(001) Al8SiO14 surface in Pmc21 | r2SCAN+rVV10 (remark: may be polar) | surface energy σ: 1.6 J/m²
PtYSi in Pnma | r2SCAN | unit cell dimension a: 7.012 Å | cell parameter along the b axis: 4.279 Å | c lattice constant: 7.444 Å
Ni7Co2Sc3 in C2/m, neutral Ni on the Sc site (16-fold site), supercell size: 36 atoms | r2SCAN | density of states within about 0.4 eV of the Fermi energy: 0.854 states/eV per atom | spin polarization near the Fermi level: -47.05 % | net magnetic moment of the simulation cell (spin only): 15.32 μ_B | largest on-site spin moment: 1.811 μ_B
Al5CoGd in P4/mmm | r2SCAN | imaginary dielectric function ε2 (interband only) at 0.5 eV: 52 | imaginary dielectric function ε2 (interband only) at 0.75 eV: 30 | imaginary dielectric function ε2 (interband only) at 1 eV: 21 | imaginary dielectric function ε2 (interband only) at 1.25 eV: 19 | imaginary dielectric function ε2 (interband only) at 1.5 eV: 20 | imaginary dielectric function ε2 (interband only) at 2 eV: 18
Cu2CaSrAs2 in P-3m1 | rMS-RPBEl | density of states within about 0.2 eV of the Fermi energy: 0.104 states/eV per atom
AlCoTi2 in F-43m | LDA | frequency of the lowest Γ-point optical mode (negative values denote imaginary frequencies): 167.2 cm-1
ordered GaTe0.5Se0.5 in R-3m, strained +4.5% in shear between [11-20] and [1-100] | optB86b-vdW | calculated electronic band gap: 0.0 eV [expt.: GaTe0.5Se0.5 (alloy, monoclinic, C2/m): band gap = 1.8 eV (nanostructure, photoluminescence)]
NiLi4GeO6 in C2 | r2SCAN+U | oxygen 2p occupation number per atom: 5.1 | VBM-referenced center of mass of the occupied O 2p partial DOS: -2.29 eV
V4Mn2MgO12 in C2 | HSE06 | calculated electronic band gap: 2.3 eV
Cr2FeTe4 in C2/m | r2SCAN | total magnetic moment per atom: 1.4 μB per atom
Al2BiSe4 in P4/nnc | r2SCAN+rVV10 | B/G: 1.23 | speed of sound (longitudinal): 3.27 km/s | transverse wave speed cT: 2.04 km/s | average speed of sound: 2.25 km/s | θD: 223 K | lower limit of lattice thermal conductivity: 0.45 W m-1 K-1
Cu2Mg2CaGe2 in R-3m | r2SCAN | formation energy from the elements: -0.4 eV/atom
(101) ThSiSe surface in I4/mmm, terminated by Si over Se and, on the other side, terminated by Se over Th | r2SCAN | averaged surface energy E_surf: 1.17 J/m² | isotropic part of the mean tensile surface stress: 1.7 N/m
Sn3PaLi2Se6 in C2/m | r2SCAN+rVV10 | modulus of the Pa atomic spin moment with SO coupling: 0.91 μ_B
AlAuMg in P-62m | r2SCAN | σ_abs/V for a small spherical nanoparticle in water at λ = 400–700 nm: 16 μm²/μm³ | σ_abs/V for a small spherical nanoparticle in water at λ = 700–1350 nm: 2.3 μm²/μm³
amorphous Si39Ti31Nb30 oxide | r2SCAN+rVV10 (remark: a learned potential made the glass; this method failed its lab check; its conductivities tend to be low) | κAF(600 K): 0.987 W m-1 K-1